DFT results

Li₂BaPt₃P₃ (space group P6̄m2) was studied in PBEsol, where its volume equals 16.9 Å³ per atom.
Within Tersoff (force field), SiGe3 (space group P-4m2) is found to have a volume of 21.9 Å³ per atom.
B20 PtAl (space group P2₁3) was studied in LAK, where its volume equals 14.7 Å³ per atom.
CsLaCd₂S₄ (space group R3̄m) was studied in r2SCAN+rVV10, where its volume equals 28.6 Å³ per atom.
gallium monochloride (space group Cmcm) was studied in rev-vdW-DF2, where its volume equals 24.8 Å³ per atom.
ThRhAs (space group Pnma) was studied in PBEsol, where its volume equals 20.2 Å³ per atom.
ZnBe₂Pt₂S₅ (space group Imm2) was studied in HSEsol, where its volume equals 16.7 Å³ per atom.
TmMg₄Ir₅ (space group P4/m) was studied in r2SCAN, where its volume equals 15.6 Å³ per atom.
Within PBE, BaCaSnS₄ (space group Ama2) is found to have a volume of 28.4 Å³ per atom.
Sc₂OsIn (space group Fm3̄m) was studied in LDA, where its volume equals 17.8 Å³ per atom.
CsPaF6 (space group P-31c) was studied in r2SCAN, where its volume equals 24.6 Å³ per atom.
Within optB88-vdW, cubic boron arsenide (+1.6% (111) biaxial strain) is found to have a volume of 14.4 Å³ per atom. In experiments on unstrained BAs (F-43m), the volume is 13.63 Å³/atom (diffraction).
FeCrO₃ (space group C2/m) was studied in r2SCAN+U, where its volume equals 10.8 Å³ per atom.
Within PBE, Li₄Rh₂ZnPb (space group I4̄2d) is found to have a volume of 15.0 Å³ per atom.
hcp zinc (space group P6₃/mmc) was studied in r2SCAN, where its volume equals 14.3 Å³ per atom. Experiment gives it a volume of 15.21 Å³/atom (diffraction).
Within r2SCAN, ScZrTcZn (space group F-43m) is found to have a volume of 17.8 Å³ per atom.
L12 Pt₃Sn (space group Pm3̄m) (at 2 gigapascals) was studied in PBE, where its volume equals 16.7 Å³ per atom. Measurements on Pt3Sn (Pm-3m) at ambient pressure find a volume of 16.00 Å³/atom (diffraction).
Within r2SCAN, Mg2Au2Sn (space group P-3m1) is found to have a volume of 21.1 Å³ per atom.
Within PBE, TbPt2Al (space group R-3m) is found to have a volume of 18.2 Å³ per atom.
Within r2SCAN, HoLuNb2C4 (space group Imma) is found to have a volume of 12.8 Å³ per atom.
LiAg₂VO₄ (space group I4̄) was studied in r2SCAN, where its volume equals 13.1 Å³ per atom.
VCl2 (space group Fm-3m) was studied in PBEsol, where its volume equals 18.9 Å³ per atom.
Within r2SCAN, BaNi₅Ga₃ (space group Cmcm) is found to have a volume of 15.7 Å³ per atom.
Within PET-MAD-S 1.6+D3(BJ) (machine-learned potential), rock-salt CaO (space group Fm-3m) (+1.5% uniaxial strain along [001]) is found to have a volume of 13.7 Å³ per atom. As measured, unstrained CaO (Fm-3m) has a volume of 13.91 Å³/atom (diffraction).